DFT results

r²SCAN with HSE06 band edges gives Ru_Ta in anosovite-type tantalum(V) nitride (site 8f at 0 0.13 0.56) a ZPL for capture of a valence-band hole (initial charge state -1) of 1.42 eV, a d_FC (hole capture, initial charge state -1) of 0.44 eV, an average vibrational quantum for hole capture by a center of charge -1 of 67 meV, a lower-bound Huang-Rhys factor for capture of a hole by the defect with charge -1 of 6.6, a classical nonradiative hole-trapping barrier (defect charge -1 before capture) of 0.55 eV and an E_em (radiative h⁺ capture, initial charge -1) of 0.98 eV.

r²SCAN+U, with HSE06's ε∞ predicts that SrNi4O8 (space group R-3m, no. 166) has a top of the phonon spectrum at Γ with the LO–TO correction applied of 673 cm-1 and a birefringence Δn at zero frequency of 1.25.

r2SCAN predicts that Mg3Rh2Ga3 (space group Cmcm, no. 63) has a ħω_p (intraband, unscreened) of 4.14 eV, a smallest principal value of unscreened ħω_p of 3.35 eV, a lowest-energy plasmon of 14.94 eV, a −ε_1/ε_2 at 633 nm of 0.20, a solar-weighted absorptance of an optically thick sample of 38 % and a light transmittance τ_v of a 10 nm layer of 28 %.

r²SCAN+rVV10 predicts that ScTa2S6 (space group C2/m, no. 12) has an atomic volume of 20.7 A^3/atom.

r2SCAN gives YTi2Ga2 (space group I4/mmm, no. 139) a ħω_p (intraband, unscreened) of 3.29 eV, a smallest principal value of unscreened ħω_p of 2.85 eV, a lowest-energy plasmon of 14.96 eV, a solar-weighted absorptance of an optically thick sample of 46 %, a light transmittance τ_v of a 10 nm layer of 32 % and a width of the energy range where the principal components of Re ε differ in sign of 0.00 eV.

r2SCAN predicts that Ba3Pd7Pt2 (space group R-3m, no. 166) has a mean ε2 over 800–2500 nm (interband only, no Drude term) of 30.

r²SCAN+rVV10 predicts that Pmmn RuB2(110) on P6/mmm ZrB2(10-11) has a work of separation of 3.59 J m⁻², a shortest film–substrate distance of 1.70 Å and a Φ(RuB2) − Φ(ZrB2) of 1.34 eV.

r2SCAN predicts that Fe6CoRh (space group P4/mmm, no. 123) has a Fe–Co nearest-neighbor distance of 2.47 Å, a nearest-neighbour spacing d(Fe–Fe) of 2.47 Å and a Fe–Rh nearest-neighbor distance of 2.53 Å.

r2SCAN predicts that La2IrPdAu (space group P4/nmm, no. 129) has a calculated band gap of 0.00 eV.

r²SCAN+D3 gives La4FeSb2S10 (space group Pbcm, no. 57) an atomic volume of 22.3 A^3/atom. In the lab, it shows a volume of 22.43 Å³/atom (293 K, diffraction).

r²SCAN+rVV10 with HSE06 band edges predicts that rhombohedral GaBO3(10-11)/orthorhombic Ba2ZnAs2(010) has an E_v(GaBO3) - E_v(Ba2ZnAs2) of -4.11 eV and an E_c(GaBO3) - E_c(Ba2ZnAs2) of 1.08 eV.

r²SCAN+rVV10 gives C19H15NO2 (space group P-1) an effective mass of electrons of 4.50 m0.

r2SCAN gives K3CuSn4 (space group Pmmn, no. 59) a copper electric field gradient (V_zz) of -6.78 ×10²¹ V/m², a Cu-site field-gradient asymmetry parameter of 0.21, a magnitude of the Cu quadrupole coupling constant of 36.0 MHz and a frequency of the uppermost Cu NQR line of 18.2 MHz.

r²SCAN+rVV10 predicts that RbTmHgTe3 (space group Cmcm, no. 63) has an effective mass of electrons of 0.35 m0.

HSE06 gives a (0 0 1) slab of lanthanum dititanate (La2Ti2O7) (space group P2_1, no. 4) (terminated by O over O, La, O, O and La, from the bulk band edges) a surface IP of 7.53 eV.

r2SCAN predicts that HfZrTiPd4As4 (space group Pm) has an E_form of -0.82 eV atom⁻¹.

r2SCAN predicts that a (1 -1 2)-oriented W11Al4 surface (space group P-1, no. 2) has a workfunction of 4.97 eV.

r2SCAN gives BaAgAu2In (space group I-4m2, no. 119) a real part ε_1 of the complex permittivity for 633 nm light of -12 and an imaginary part of the dielectric constant at a wavelength of 633 nm of 12.

r2SCAN predicts that melt-quenched amorphous (Al2O3)0.431(La2O3)0.195(ZrO2)0.276(SiO2)0.098 (remark: a learned potential made the glass) has a static relative permittivity of 15.127.

HSE06 gives Rh_Nb in Cr3Si-type triniobium aluminide (1 in 24) a substitution energy of -1.78 eV.

TM gives BaNi2Si (space group Pmmn, no. 59) a calculated band gap of 0.00 eV.

r2SCAN gives In5AsSb4 (space group Cm, no. 8) a lowest zone-centre optic mode frequency (negative when imaginary) of 39.53 cm-1.

r2SCAN gives the (10-17) surface of α-Al2O3 (space group R-3c) a surface energy of 2.20 J m⁻². In the lab, Al2O3 (R-3c) shows a mean surface energy of 1 J/m² (from equilibrium with liquid nickel, sessile drop).

r2SCAN predicts that NbV3Ga2 (space group C2/m, no. 12) has a gallium 4p occupation number per atom of 2.4 and an occupied Ga 4p band centre relative to E_F of -3.02 eV.

r²SCAN+U predicts that Ba3Mo2O8 (space group C2, no. 5) has a frequency-pressure slope of the highest phonon mode of 4.1 cm-1/GPa, a Grüneisen parameter of the highest-frequency mode of 0.27 and a B_0 of 56 GPa.

r2SCAN gives Ir-193 Moessbauer spectrometry of BaIrSi2 (space group R-3m, no. 166) an Ir IS vs. Ir metal of 0.69 mm/s.

r2SCAN gives CmBS3 (space group Pna2_1, no. 33) an atomic volume of 19.9 A^3/atom.

PBEsol gives CsBe4As3 (space group P4/mmm, no. 123) a K_0 of 49 GPa.

r²SCAN+rVV10 gives C2H4CdCl2N4 (space group P2_1/c, no. 14) a modulus of rigidity of 13.4 GPa, an E of 34.7 GPa, a Poisson ratio of 0.30, a D_calc of 2.80 g/cm^3, a B of 23.6 GPa and an A^U of 2.5.

PBEsol gives LiMnSb (space group P4/nmm, no. 129) (remark: not the ground state) a lowest zone-centre optic mode frequency (negative when imaginary) of 56.56 cm-1.

an index that was given by hand predicts that WRe3O (space group P-3m1, no. 164) (gap: HSE06, wavelength: 365, period: 100, width: 30, height: 150) (remark: with an index that was given by hand) has a wire-grid polarizer extinction ratio at 365 nm of 57.4 dB, a transmittance of the wire-grid polariser at a wavelength of 365 nm of 58 %, a n (film, λ = 365 nm) of 4.00 and an imaginary refractive index k of the film at 365 nm of 2.34.

HSE06 + SOC gives hole transport in InSiS3 (space group P-31m, no. 162) a thermopower at 900 K for a doping level of 1e+18 cm⁻³ of 737 μV K⁻¹, a thermopower at 900 K for a doping level of 1e+19 cm⁻³ of 539 μV K⁻¹, a thermopower at 900 K for a doping level of 1e+20 cm⁻³ of 341 μV K⁻¹ and a thermopower at 900 K for a doping level of 1e+21 cm⁻³ of 146 μV K⁻¹.